Crystal; Space group; System; lab value; Method; Remark; Result
glassy 60.4Al2O3–28.3B2O3–11.3GeO2 (mol%); -; -; -; r2SCAN+rVV10; a learned potential made the glass; "density 2.936 g/cm³; Young's modulus 116.768 GPa; mean coordination of the cations 4.121; mean bond length 1.712 Å; formation energy -2.901 eV/atom"
cubic LaAlO3; Pm-3m; -; -; HSE06; doubtful; hole mass (harmonic mean over directions) 0.839 m_e
ZnBeTe2; P-4m2; -; -; an optimally tuned hybrid with spin-orbit coupling; -; calculated band gap 2.63 eV
Cr2FeGaN; P4/mmm; -; -; r²SCAN; -; "shear modulus 70.2 GPa; Young's modulus 179 GPa; Poisson ratio 0.27; density 6.70 g/cm³; hydrostatic bulk modulus 130 GPa; universal anisotropy index 0.49"
MnPd2Te3; P21/m; -; -; r2SCAN+rVV10; -; sizes of spin moments (with spin-orbit coupling, Mn) 4.11 μB
Al2WN4; R-3; -; -; r2SCAN+rVV10; -; net moment 0.00 μB/atom
La12Ni6Bi; Im-3; -; -; r²SCAN; -; electrons outside the atoms per formula unit 0.48
Pd8Cu2Se; Immm; -; -; r²SCAN; -; "interband ε2 (0.5 eV) 82; interband ε2 (0.75 eV) 71; interband ε2 (1 eV) 50; interband ε2 (1.25 eV) 36; interband ε2 (1.5 eV) 27; interband ε2 (2 eV) 18"
TlCeAlSe4; P21/m; -; -; r2SCAN+rVV10; -; volume 27.4 Å³/atom
Pd3Bi2S2; C2/m; -; -; r2SCAN + SOC; The undoped crystal's own electrons and holes change the coefficient by 10 μV/K or more up to 10²¹ per cm³ at 300 K, up to 10²¹ at 600 K and up to 10²¹ at 900 K, and the second set's often at heavier doping and lower temperature too. Those values, of which some even have their sign reversed, hang on the overlap, and on giving electrons and holes the same relaxation time. r2SCAN can close a real gap. HSE06 gives these bands no gap; "undoped conductivity over relaxation time (300 K) 170 ×10¹⁸ per Ω m s; undoped conductivity over relaxation time (600 K) 160 ×10¹⁸ per Ω m s; undoped conductivity over relaxation time (900 K) 160 ×10¹⁸ per Ω m s"
Pb7S3Se3Te; R3m; +1% biaxial strain parallel to (0001); -; PBEsol; -; volume 28.1 Å³/atom
LaMgCuP2; P3m1; -; -; r2SCAN + SOC; The undoped crystal's own electrons and holes change the coefficient by 10 μV/K or more up to 10¹⁸ per cm³ at 600 K and up to 10¹⁹ at 900 K, and the second set's often at heavier doping and lower temperature too. Those values hang on the gap, and on giving electrons and holes the same relaxation time. r2SCAN usually makes a gap too narrow. HSE06 gives these bands a gap of 1.03 eV; "undoped Seebeck coefficient (600 K) -8 μV/K; undoped Seebeck coefficient (900 K) -15 μV/K"
Cd4Te3Se; Pmm2; -; -; r2SCAN + SOC; The undoped crystal's own electrons and holes change the coefficient by 10 μV/K or more up to 10¹⁸ per cm³ at 900 K, and the second set's often at heavier doping and lower temperature too. Those values hang on the gap, and on giving electrons and holes the same relaxation time. r2SCAN usually makes a gap too narrow. HSE06 gives these bands a gap of 1.16 eV; "undoped Seebeck coefficient with scattering by density of states (600 K) -689 μV/K; undoped Seebeck coefficient with scattering by density of states (900 K) -456 μV/K"
LaBiO3; R3c; -; -; evGW0 from r2SCAN; -; least direct gap by evGW0 5.13 eV
NaAg2MnBr6; R3; -; -; r2SCAN+U+rVV10; -; "plasma frequency 1.63 eV; rms Fermi velocity 2.23 ×10⁵ m/s; resistivity times mean free path 43.2 ×10⁻¹⁶ Ω m²; lowest plasma frequency 1.52 eV; highest plasma frequency 1.82 eV; resistivity times mean free path along best axis 37.6 ×10⁻¹⁶ Ω m²"
Sr7Ga16CrTe16Se16; P2; -; -; HSEsol; the magnetic order is undecided; net moment 0.07 μB/atom
Fe3InCd2; P4/mmm; -; -; LDA; without LO-TO splitting; top optical phonon 240 cm-1
RhCu7; P-6m2; -; -; GFN1-xTB (tight binding); -; "elastic constant C44 5.63 GPa; Poisson's ratio (Hill average) 0.413; longitudinal speed of sound in a polycrystal 3.669 km/s; transverse speed of sound in a polycrystal 1.410 km/s; elastic Debye temperature 192.7 K"
Mn2GaN; P63/mmc; -; -; r²SCAN; -; "mean Bader basin volume (Mn) 10.3 Å³; mean Bader basin volume (Ga) 17.3 Å³; mean Bader basin volume (N) 10.0 Å³"
La2MgIr4Si3; P-4m2; -; -; r²SCAN; -; mean interband ε2 from 800 to 2500 nm 25
Zr2FeGe; P21/m; -; -; r²SCAN; -; "field gradient Vzz (Fe) 5.16 ×10²¹ V/m²; field gradient's asymmetry (Fe) 0.09; field gradient Vzz (Ge) 5.91 ×10²¹ V/m²; field gradient's asymmetry (Ge) 0.28; quadrupole coupling size (Ge) 28.0 MHz; highest NQR line (Ge) 4.64 MHz"
NiAl3; Pnma; -; -; r²SCAN; -; "mean Bader charge (Ni) -4.30 e; mean Bader charge (Al) 1.43 e"
SrCaNF; R3m; vacant strontium site (Va_{Sr}); -; r2SCAN with HSE06 band edges; -; "unpaired electrons (charge +4) 0.00; unpaired electrons (charge +3) 1; unpaired electrons (charge +1) 1; unpaired electrons (charge -1) 1; unpaired electrons (charge -2) 0.00"
Li3In2AlTe6; I-42d; -; -; r²SCAN; -; volume 32.3 Å³/atom
CoNbF6; P-1; -; -; r2SCAN+U; -; "largest atomic moment 2.62 μB; magnetisation 0.00 T; lead of parallel spins over the best other order -2 meV per magnetic atom"
C12H8CdN8; C2/c; -; -; r2SCAN+rVV10; -; "energy above hull 262 meV/atom; cohesive energy 5.10 eV/atom; density 2.07 g/cm³"
SrO2; I4/mmm; -; volume 13.76 Å³/atom (diffraction); r²SCAN; -; volume 13.9 Å³/atom
SrIrO3(1 3 1) surface; Cmcm; -; -; r²SCAN; -; surface energy 1.35 J/m2
IrCuZn6; Pmm2; -; -; r²SCAN; -; volume 13.4 Å³/atom
TiCuAuIn; F-43m; -; -; r²SCAN; -; "states at the Fermi level per eV per atom of its element (Ti 3d) 1.14; states at the Fermi level per eV per atom of its element (Cu 3d) 0.052; states at the Fermi level per eV per atom of its element (Au 5d) 0.11; states at the Fermi level per eV per atom of its element (In 5s) 0.012; states at the Fermi level per eV per atom of its element (In 5p) 0.18"
C18H14Cl4CuN4O10; P-1; -; -; r2SCAN+rVV10; -; calculated least direct gap 1.27 eV
Ho2O2Se; P-3m1; -; -; r²SCAN; -; "rms displacement along one axis at 0 K (Ho) 0.030 Å; rms displacement along one axis at 0 K (O) 0.053 Å; rms displacement along one axis at 0 K (Se) 0.038 Å"